Simulation summary

C2H3CuN4 (P21/c)
functional: r2SCAN+rVV10
E_hull: 147 meV atom⁻¹
cohesive energy of the solid: 4.60 eV/atom
density: 2.69 g/cc

AgAl5S8 (F-43m)
functional: r2SCAN
modulus of hydrostatic compression: 91.7 GPa

Y2Al3Si2 (C2/m), -2.4% (100) biaxial strain
functional: r2SCAN
cell parameter a: 10.26 Å
b-axis lattice constant: 3.944 Å
c lattice constant: 6.454 Å
density: 4.073 g/cc
average nearest-neighbor distance ⟨d_NN⟩: 2.614 Å
shortest Si–X distance (X in the first shell): 2.367 Å
observed: Y2Al3Si2 (C2/m): a = 10.22, b = 4.035, c = 6.617 Å (X-ray diffraction, on the paper's own axes)

SrTaIr2Al (I-4m2)
functional: r2SCAN
imaginary part of the interband dielectric function at 0.5 eV: 53
imaginary part of the interband dielectric function at 0.75 eV: 39
imaginary part of the interband dielectric function at 1 eV: 27
imaginary part of the interband dielectric function at 1.25 eV: 23
imaginary part of the interband dielectric function at 1.5 eV: 16
imaginary part of the interband dielectric function at 2 eV: 19

film of MgB2 (0001) on Cu3Al (100)
functional: r2SCAN+rVV10
ideal work of separation (W_sep): 3.84 J/m2
shortest nearest-neighbor distance across the interface: 2.05 Å
contact potential V_c: 1.08 eV

Cr2Se2IBr (Pmm2)
functional: r2SCAN+rVV10
mean Bader charge on chromium atoms: 1.29 e
mean Bader charge on selenium atoms: -0.80 e
mean Bader charge on iodine atoms: -0.41 e
mean Bader charge on bromine atoms: -0.56 e

3C-silicon carbide (F-43m), complex formed by a silicon vacancy defect and a boron substitutional on silicon
functional: HSE06
remark: B_Si–v_Si can rearrange into a lower defect
(2-/-) charge transition level above the VBM: 1.85 eV
(2-/-) charge transition level below the CBM: 0.38 eV

(NH4)2Cu(PO3F)2·2H2O (C2/m)
functional: r2SCAN+rVV10
average volume per atom: 8.5 Å³/atom
observed: volume 8.93 Å³/atom (293 K, diffraction)

arsenic monosulfide (C2/c), pressure: 6 GPa
functional: MACE-MPA-0+D3(BJ) (machine-learned potential)
average volume per atom: 20.2 Å³/atom
observed: AsS (C2/c) at ambient pressure: volume 25.38 Å³/atom (diffraction)

SrB2S4 (P21/c)
functional: r2SCAN
high-frequency relative permittivity: 4.84
vibrational part of the static dielectric constant: 4.80
index of refraction (n): 2.20
refractive index anisotropy (Δn): 0.137
below-bandgap Fresnel reflectance: 0.141
high-frequency polarizability α_∞: 17.8 Å³ per formula unit

MgBr2/MoSi2N4 bilayer
functional: r2SCAN+rVV10
binding energy per unit area: 14.0 meV/Å^2
d_int: 3.41 Å
interlayer dipole step: 0.00589 eV

Au2B2SeS3 (C2), hole carriers
functional: r2SCAN + spin-orbit coupling
thermoelectric power at 900 K and a carrier density of 1e+18 cm⁻³: 680 uV/K
thermoelectric power at 900 K and a carrier density of 1e+19 cm⁻³: 483 uV/K
thermoelectric power at 900 K and a carrier density of 1e+20 cm⁻³: 297 uV/K
thermoelectric power at 900 K and a carrier density of 1e+21 cm⁻³: 154 uV/K

TiSn2Se6 (C2/m)
functional: r2SCAN+rVV10
m_e*[010]: 0.62 m0
effective electron mass at 18° to the [101] direction: 1.1 m0
effective electron mass at 23° to the [10−1] direction: 7.2 m0

Cmc21 Si2N2O(100) on R3m InGaZnO4(11-20), fit 2
functional: r2SCAN+rVV10
shortest nearest-neighbor distance across the interface: 1.61 Å

vanadium monosulfide (Pnma), -1.6% [100] uniaxial strain
functional: r2SCAN
DOS within ~0.2 eV of E_F: 0.858 states/eV per atom

Ti5Sn4 (P63/mcm)
functional: r2SCAN
shear modulus G: 69 GPa
E-modulus: 171 GPa